Simulation summary

## Ti2VGa in Ama2, #40
r²SCAN results
convex hull distance ΔE_hull: 42 meV per atom
energy of cohesion: 4.52 eV atom⁻¹
D(EF): 0.82 per eV per atom
γ_band: 7.76 mJ/(mol K²)
mass density: 5.78 g/cm^3

## ScRhAs in P-62m
r²SCAN results
convex hull distance ΔE_hull: 0.0 meV per atom
energy of cohesion: 5.32 eV atom⁻¹
D(EF): 0.66 per eV per atom
γ_band: 4.68 mJ/(mol K²)
mass density: 7.55 g/cm^3

## Hf2Nb2C3N in Pmmm, #47
PBEsol+DMFT results
Sommerfeld coefficient: 4.664 mJ/(mol K²)

## wurtzite gallium antimonide (GaSb)
r²SCAN results
lowest q = 0 optical phonon frequency ν_opt (minus sign if imaginary): 41.38 cm-1
average linear thermal expansion coefficient at room temperature: 6.564 10⁻⁶/K
in-plane (⊥ c) coefficient of linear thermal expansion at room temperature: 6.269 10⁻⁶/K
linear thermal expansion coefficient parallel to the c axis at room temperature: 7.156 10⁻⁶/K
Grüneisen constant γ at room temperature: 0.771
Cp at room temperature: 47.72 J/(mol K)
measured: GaSb (F-43m): linear thermal expansion coefficient = 6.3 10⁻⁶/K (300 K), Grüneisen parameter = 0.75 (high-temperature value, thermal expansion), heat capacity = 48.5 J/(mol K) (298.15 K, evaluated compilation); GaSb (zincblende, F-43m): linear thermal expansion coefficient = 6.9 10⁻⁶/K (300 K)

## TaVO4 in P21/c
r2SCAN+U results
constant-volume heat capacity at 50 K: 13.8 J/(mol K)
constant-volume heat capacity at 100 K: 41.4 J/(mol K)
constant-volume heat capacity at 200 K: 87.0 J/(mol K)
constant-volume heat capacity at 298 K: 112.2 J/(mol K)
constant-volume heat capacity at 600 K: 138.0 J/(mol K)
constant-volume heat capacity at 1000 K: 145.2 J/(mol K)

## Sc4MgGa5 in P4/mmm
r²SCAN results
convex hull distance ΔE_hull: 96 meV per atom
energy of cohesion: 3.72 eV atom⁻¹
D(EF): 0.51 per eV per atom
γ_band: 11.9 mJ/(mol K²)
mass density: 4.93 g/cm^3

## amorphous strontium tantalum zirconium oxide (Ta/(Sr+Ta+Zr) = 0.31, Zr/(Sr+Ta+Zr) = 0.3)
r2SCAN+rVV10 results
remark: a learned potential made the glass
vibrational entropy at room temperature: 2.68 k_B per atom
zero-point energy (ZPE): 63.4 meV per atom

## SrCuIn4 in Cmcm, #63
r²SCAN results
convex hull distance ΔE_hull: 7 meV per atom
energy of cohesion: 2.89 eV atom⁻¹
D(EF): 0.29 per eV per atom
γ_band: 4.14 mJ/(mol K²)
mass density: 6.95 g/cm^3